Ba2YTaS6 (space group Fm-3m) by r²SCAN+rVV10 => highest NQR line (S) 0.685 MHz
CaV2(P2O7)2 (space group P-1) by r²SCAN+U => hole mass (along [1−1−1]) 6.0 m_e, hole mass (at 20° from [110]) 29 m_e, hole mass (at 25° from [1−11]) 42 m_e
SrNb2V2O11 (space group Cm, no. 8) by DFT (r2SCAN) => spontaneous polarisation 6.6 μC/cm², switching barrier upper bound 6.6 meV/atom, polar well depth upper bound 6.6 meV/atom, ideal switching field upper bound 16.6 MV/cm, non-polar reference's energy above the crystal 6.6 meV/atom
Cs2CoO2 (space group I4/mmm, no. 139) by r²SCAN+rVV10 => bulk modulus 28 GPa
rocksalt ZrC (space group Fm-3m, no. 225) by DFT (PBE) => isotropic shear modulus 162 GPa, isotropic Young's modulus 392 GPa, isotropic Poisson's ratio 0.207, elastic constant C11 461 GPa, elastic constant C12 104 GPa, elastic constant C13 104 GPa [experiment: shear modulus 162 GPa, Young's modulus 382 GPa (cubic, 293 K), Poisson's ratio 0.196, C11 472 GPa (cubic, single crystal, 298 K), C12 98.7 GPa (rock salt, single crystal)]
RbCr(PO4)2 (space group P-3, no. 147) by hybrid DFT (HSE06) => calculated band gap 0.00 eV
La2Ti2O5Se2 (space group C2/m) by r²SCAN + spin-orbit coupling (remark: The undoped crystal's own electrons and holes change the coefficient by 10 μV/K or more up to 10¹⁸ per cm³ at 900 K, and the second set's often at heavier doping and lower temperature too. Those values hang on the gap, and on giving electrons and holes the same relaxation time. r2SCAN usually makes a gap too narrow. HSE06 gives these bands a gap of 1.50 eV) => undoped conductivity over relaxation time (600 K) 0.0023 ×10¹⁸ per Ω m s, undoped conductivity over relaxation time (900 K) 0.050 ×10¹⁸ per Ω m s
Hf4Ga2CN (space group P-3m1, no. 164) by DFT (r2SCAN) => field gradient Vzz (Ga) -15.8 ×10²¹ V/m², field gradient's asymmetry (Ga) 0.00, quadrupole coupling size (Ga) 65.3 MHz, highest NQR line (Ga) 32.7 MHz, field gradient Vzz (C) 0.35 ×10²¹ V/m², field gradient's asymmetry (C) 0.00
C4H11NO2 (space group P21/c) by r²SCAN+rVV10 => mean electron mass 1.20 electron masses
Hf2V4Zn3C3 (space group C2/c, no. 15) by DFT (r2SCAN) => mean Bader charge (Hf) 1.66 e, mean Bader charge (V) 1.15 e, mean Bader charge (Zn) -0.73 e, mean Bader charge (C) -1.92 e
Hf3AlB4 (space group Pmmm, no. 47) by DFT (r2SCAN) => states at Fermi level with spin-orbit coupling 0.26 per eV per atom, cohesive energy with spin-orbit coupling 6.65 eV/atom
Si5C (space group P3m1), +0.8% biaxial strain in the (0001) plane by hybrid DFT (HSE06) (remark: without LO-TO splitting) => top optical phonon 756 cm⁻¹
Li4TlF7 (space group F-43m, no. 216), at 300 K by DFT (r2SCAN) => median free path (heat carriers) 17 nm, median speed (heat carriers) 1.9 km/s, median lifetime (heat carriers) 9.7 ps
FeWO4Cl (space group P4/nmm, no. 129) by r²SCAN+U+rVV10 => bulk modulus 46 GPa
Rb2CeY2S6 (space group C2/m, no. 12) by r²SCAN+rVV10 => hole mass (at 4° from a) 1.2 m_e, hole mass (along b) 1.7 m_e, hole mass (at 4° from the normal to the ab plane) 7.7 m_e
Tl2Ra3O5Cl2 (space group I4/mmm, no. 139) by DFT (r2SCAN) => mean Bader charge (Tl) 1.50 e, mean Bader charge (Ra) 1.63 e, mean Bader charge (O) -1.25 e, mean Bader charge (Cl) -0.81 e
glassy In2O3-SnO2 (molar ratio 42.9:57.1) by r²SCAN+rVV10 (remark: a learned potential made the glass) => harmonic heat capacity (100 K) 0.160 J/(g K), harmonic heat capacity (150 K) 0.234 J/(g K), harmonic heat capacity (200 K) 0.292 J/(g K), harmonic heat capacity (250 K) 0.334 J/(g K), harmonic heat capacity (300 K) 0.364 J/(g K), harmonic heat capacity (400 K) 0.402 J/(g K)
C2/c Y2SiO5(11-1) on C2/c Al2Ge2O7(100) by r²SCAN+rVV10 => work of separation 1.35 J/m², shortest distance across 1.73 Å, interface dipole -1.84 eV
defect chalcopyrite HgGa2Se4 (space group I-4, no. 82) by DFT (r2SCAN) => bulk modulus 38 GPa [experiment: bulk modulus 39 GPa (powder, high-pressure XRD to 13.2 GPa in methanol-ethanol)]
PbCuF4 (space group C2/m, no. 12) by DFT (r2SCAN) => bulk modulus 51 GPa
LaSc2 (space group R-3m, no. 166) by DFT (r2SCAN) => states at the Fermi level 1.30 per eV per atom
Sc2MgAu4Sn (space group R-3m, no. 166) by DFT (r2SCAN) => interband ε2 (0.5 eV) 77, interband ε2 (0.75 eV) 56, interband ε2 (1 eV) 44, interband ε2 (1.25 eV) 31, interband ε2 (1.5 eV) 26, interband ε2 (2 eV) 17
SrZnCo(PO4)2 (space group P-1, no. 2) by r²SCAN+U => energy above hull 10 meV/atom, density 4.32 g/cm³
Cr7Ir (space group I4/mmm) by PET-OMat-S (machine-learned potential) => shear modulus (Hill average) 103.0 GPa, Young's modulus (Hill average) 265.1 GPa, elastic constant C11 332.3 GPa, elastic constant C12 140.7 GPa, elastic constant C13 146.5 GPa, elastic constant C33 337.3 GPa
Sc6Ni2Zn (space group Immm, no. 71) by DFT (r2SCAN) => nearest neighbours (Ni–Ni) 2.29 Å, nearest neighbours (Sc–Ni) 2.55 Å, nearest neighbours (Sc–Zn) 2.80 Å
LaSnSbO6 (space group P312, no. 149) by MACE-MPA-0 (machine-learned potential) => volume 14.6 Å³ per atom
Ca3GeTe4 (space group Pmn21) by hybrid DFT (HSE06) => calculated least direct gap 2.03 eV, calculated band gap with spin-orbit coupling 1.87 eV, calculated least direct gap with spin-orbit coupling 2.00 eV
Ti6Ge2Sb (space group P-62m, no. 189) by DFT (r2SCAN) => electrons per atom (filled shells, Ti 3d) 3.0, band centre from the Fermi level (filled shells, Ti 3d) -1.47 eV, electrons per atom (filled shells, Ge 4s) 1.4, band centre from the Fermi level (filled shells, Ge 4s) -9.10 eV, electrons per atom (filled shells, Ge 4p) 3.3, band centre from the Fermi level (filled shells, Ge 4p) -2.98 eV
CoZr6Cl15 (space group Im-3m, no. 229) by DFT (r2SCAN) => nearest neighbours (Co–Zr) 2.46 Å, nearest neighbours (Zr–Cl) 2.54 Å
MnFe2Rh (space group I-4m2, no. 119) by DFT (r2SCAN) => reflectance (450 nm) 60 %, reflectance (550 nm) 57 %, reflectance (633 nm) 60 %, reflectance (650 nm) 61 %
CaMg5Ni2 (space group Immm, no. 71) by DFT (r2SCAN) => nearest neighbours (Mg–Ni) 2.53 Å, nearest neighbours (Ca–Ni) 3.19 Å
Ba4Sr3Ca (space group C2/m, no. 12) by DFT (r2SCAN) => plasma frequency 0.56 eV, rms Fermi velocity 1.38 ×10⁵ m/s, resistivity times mean free path 232 ×10⁻¹⁶ Ω m², lowest plasma frequency 0.44 eV, highest plasma frequency 0.62 eV, resistivity times mean free path along best axis 191 ×10⁻¹⁶ Ω m²